Simulation summary

LiHfON in #109 by Slack's formula on r2SCAN's elastic constants -> lattice thermal conductivity at 300 K from the Slack model 21.0 W/m·K
Al2AsSb in #31, at 3 gigapascals by PET-OMAD-S (machine-learned potential) -> orientation-averaged phonon thermal conductivity at 300 K 18.62 W/m·K, average κL at 300 K (isotopically pure) 18.82 W/m·K
spinel HgCr2Se4 by r²SCAN -> 5d orbital population per Hg atom (occupied states) 9.9, occupied Hg 5d band centre relative to EF -7.04 eV, 3d orbital population per Cr atom (occupied states) 4.7, occupied Cr 3d band centre relative to EF -2.28 eV, 4p orbital population per Se atom (occupied states) 4.7, occupied Se 4p band centre relative to EF -2.92 eV
(10-10)-oriented Pt3SeTe5 surface in #157, 18.1 Å thick film by SG4 -> calculated band gap 0.00 eV
MgCd2Te3 in Cc by LDA -> mh* (harmonic average over directions) 0.223 m₀
PdCu2 in #12 by r²SCAN -> Pd 4d partial density of states at the Fermi level per eV per Pd atom 0.21, Cu 3d partial density of states at the Fermi level per eV per Cu atom 0.13
Na2Ca3Si6O16 in P-1, Ca vacancy, site 2i at 0.47 0.62 0.62, in the growth that favours it most by r2SCAN with HSE06 band edges -> formation energy with the Fermi level at midgap 1.67 eV
(CO2)3(BCl3) in #1 by r2SCAN+rVV10 -> modulus of rigidity (G) 2 GPa, modulus of elasticity 7 GPa
Fm-3m Cu(111) on Fm-3m Pt(111), fit 2 by r2SCAN+rVV10 -> interfacial work of separation 4.01 J/m^2, shortest interatomic distance across the interface 2.44 Å, contact potential -0.817 eV
BiTe in #123 by PET-OMAD-S (machine-learned potential) -> formation energy -0.08 eV atom⁻¹; vs experiment: BiTe (P-3m1): formation enthalpy -34 kJ/mol, or -0.1762 eV/atom (298 K, EMF of concentration cells)
Ca5As3F in #140, hole transport by r2SCAN + SOC -> highest power factor normalised by the relaxation time at 300 K 6.1 ×10¹⁰ W/(m K² s), highest power factor normalised by the relaxation time at 600 K 18 ×10¹⁰ W/(m K² s), highest power factor normalised by the relaxation time at 900 K 30 ×10¹⁰ W/(m K² s)
Sr2PdZnGa2 in #72 by r²SCAN -> ε′(633 nm) -4.5, imaginary part of the dielectric constant at a wavelength of 633 nm 16
CuMnF6 in #2 by r2SCAN+U -> unsigned quadrupole coupling constant (QCC) of Mn 30.2 MHz, highest ν_NQR(Mn) 9.06 MHz
NbMo3Se7Te in #1, W_{Mo} center (next to 5 Se and 1 Te), 1-in-6 replacement by GFN1-xTB (tight binding) -> DOS within ~0.4 eV of EF 0.366 states/eV per atom
PdGaSn in #216 by r²SCAN -> CIELAB lightness 83, a* coordinate in CIELAB color space -1, CIELAB yellow-blue coordinate b* -9, chroma C* 9
Pt16Si15As in Pm by r²SCAN -> mean atomic volume 15.2 Å3/atom